Q: What does a Pourbaix diagram (r2SCAN+D4, with tabulated energies of ions and oxides) give for cubic antimony trioxide?
A: The largest share of its atoms other than O and H that dissolve or leave as gas at pH 1 from −0.7 to 0.7 V is 100 %, the volume of the solids with oxygen that it turns into where it is least stable at pH 1 from −0.7 to 0.7 V, over its own is 0.0 and the largest driving force to decompose in water at pH 1 from −0.7 to 0.7 V is 1.25 eV per atom.